Calculated properties

Within r²SCAN, Y3SnCN in P-3m1 is found to have a magnetization M of 0.04 μB/atom.

Within r²SCAN shifted to the HSE06 gap, SrHgAs2O7 in P-1 is found to have an index of refraction for b-polarized light (589 nm) of 1.87, a refractive index at 589 nm at 27° to the c axis of 1.90 and a 589 nm refractive index along an indicatrix axis inclined at 25° to a of 1.91.

RuGe2 in C2/m was studied in r²SCAN, where its 44 component of the elastic stiffness tensor in Voigt notation equals 101 GPa, its 55 component of the elastic stiffness tensor in Voigt notation equals 123 GPa, its 66 component of the elastic stiffness tensor in Voigt notation equals 83.4 GPa, its 15 component of the elastic stiffness tensor in Voigt notation equals -10.6 GPa, its 25 component of the elastic stiffness tensor in Voigt notation equals -22.8 GPa and its 35 component of the elastic stiffness tensor in Voigt notation equals -11.6 GPa.

InGaAlSb3 in Imm2 was studied in r²SCAN+rVV10, where its mean Bader atomic volume of indium equals 26.6 Å3, its mean Bader atomic volume of gallium equals 21.0 Å3, its mean Bader atomic volume of aluminum equals 10.4 Å3 and its mean Bader atomic volume of antimony equals 42.0 Å3.

Within r²SCAN, Zr2CdN in Cmcm is found to have a lattice parameter along the a axis of 3.291 Å, a lattice constant b of 18.10 Å, a c of 4.572 Å, a calculated density of 7.534 g/cm³ and a mean nearest-neighbour (NN) spacing of 2.378 Å.

Hf9C8O2 in R-3m was studied in PBEsol, where its compression modulus equals 194 GPa.

Within r²SCAN, Ca2RhPdP2 in Pmc2_1 is found to have a volume of 19.5 Å3/atom.

the cubic HfO2 (110)/SiO2 (100) [I-42d] interface was studied in r²SCAN+rVV10, where its separation work equals 2.44 J/m², its shortest interatomic distance across the interface equals 1.62 Å and its interface dipole barrier equals -2.79 eV.

C16H14N2S3 in P-1 was studied in r²SCAN+rVV10 shifted to the HSE06 gap, where its long-wavelength limit of the optical refractive index n_∞ equals 1.87, its electronic dielectric constant equals 3.48, its n(589 nm) equals 1.92, its long-wavelength refractive-index anisotropy equals 0.191, its Δn at 589 nm equals 0.223 and its constringence equals 20.

In the lab, K (Im-3m) shows a plasma energy of 3.72 eV (bcc, optical). Within r²SCAN, body-centered cubic potassium is found to have a ħω_p (intraband, unscreened) of 4.25 eV, a first (lowest) plasmon energy of 3.74 eV, a localised surface plasmon Q factor (−ε_1/ε_2) for 633 nm light of 12, a percentage of solar radiation absorbed by an opaque slab of 8 %, a visible light transmission (VLT) through a 10 nm film of 94 % and an interband ε_2 averaged over 800–2500 nm of 0.00.

Ti7NbO16 in Immm was studied in r²SCANh, where its magnetization M equals 0.02 μB/atom.

Within r²SCAN+U, CrV6Sb3O24 in R3 is found to have a magnetization M of 0.09 μB/atom.

Within r²SCAN, CoNi2Ir in Pmm2 is found to have a real part of the dielectric function at 633 nm of -13 and an imaginary part of the relative permittivity at 633 nm of 38.

Within r²SCAN+rVV10, a-Si-H (49 at.% H, balance Si, 1.983 g/cm3) (remark: a learned potential made the glass) is found to have a harmonic c_V at 100 K of 0.344 J g⁻¹ K⁻¹, a harmonic c_V at 150 K of 0.533 J g⁻¹ K⁻¹, a harmonic c_V at 200 K of 0.705 J g⁻¹ K⁻¹, a harmonic c_V at 250 K of 0.846 J g⁻¹ K⁻¹, a harmonic c_V at 300 K of 0.958 J g⁻¹ K⁻¹ and a harmonic c_V at 400 K of 1.11 J g⁻¹ K⁻¹.

LiZn2InS4 in I-42m was studied in r²SCAN, where its V_zz at the Li nucleus equals -0.023 ×10²¹ V/m², its (V_xx − V_yy)/V_zz at the Li site equals 0.00, its magnitude of the Li quadrupole coupling constant equals 0.023 MHz, its highest nuclear quadrupole resonance frequency of lithium equals 0.011 MHz, its V_zz at the Zn nucleus equals 0.80 ×10²¹ V/m² and its (V_xx − V_yy)/V_zz at the Zn site equals 0.00.

Cs3Rb3ZnHg2Te3 in Imm2 was studied in PBEsol, where its volume equals 40.2 Å3/atom.

LaRhAl11 in C2/m was studied in r²SCAN, where its 46 component of the elastic stiffness tensor in Voigt notation equals -13.6 GPa.

Within r²SCAN+SOC, Ba6Bi2AsN in P2_1/c is found to have a hole-band spin splitting of 0.00 meV, a spin-splitting parameter α of the valence band of 0.00 eV Å, a conduction-electron spin splitting of 0.00 meV and a k-linear conduction-band spin-splitting coefficient of 0.00 eV Å.

Within r²SCAN+rVV10, Cr2GeTe6 in P-31m is found to have a maximum sphere-projected spin moment of 3.08 μB.

Holes in HgGa4As4S in R3m was studied in r²SCAN+SOC (remark: The undoped crystal's own electrons and holes change the coefficient by 10 μV/K or more up to 10¹⁸ per cm³ at 900 K, and the second set's often at heavier doping and lower temperature too. Those values hang on the gap, and on giving electrons and holes the same relaxation time. r2SCAN usually makes a gap too narrow. HSE06 gives these bands a gap of 1.01 eV), where its max. power factor/τ (T = 300 K) equals 5.2 ×10¹⁰ W/(m K² s).

Within HSE06, CaMgSb2 in I4/mmm is found to have a computed bandgap energy of 0.00 eV.

Within HSE06, RbAlF4 (rubidium tetrafluoroaluminate) in P4/mmm is found to have a min. optical phonon freq. at Γ (imag. as negative) of 75.98 cm^-1.

Ni3Ir in Pmm2 was studied in r²SCAN, where its Ni-3d N(E_F) per eV per Ni atom equals 1.49 and its Ir-5d N(E_F) per eV per Ir atom equals 0.99.

In experiments on La2NiO4 (P42/ncm), the ordered moment is 1.7 μB (for Ni, roughly). La2NiO4 in P42/ncm was studied in r²SCAN+U, where its largest atom-resolved magnetic moment equals 1.61 μB, its magnetization equals 0.00 T and its E(lowest non-FM order) − E(FM) equals -119 meV per magnetic atom.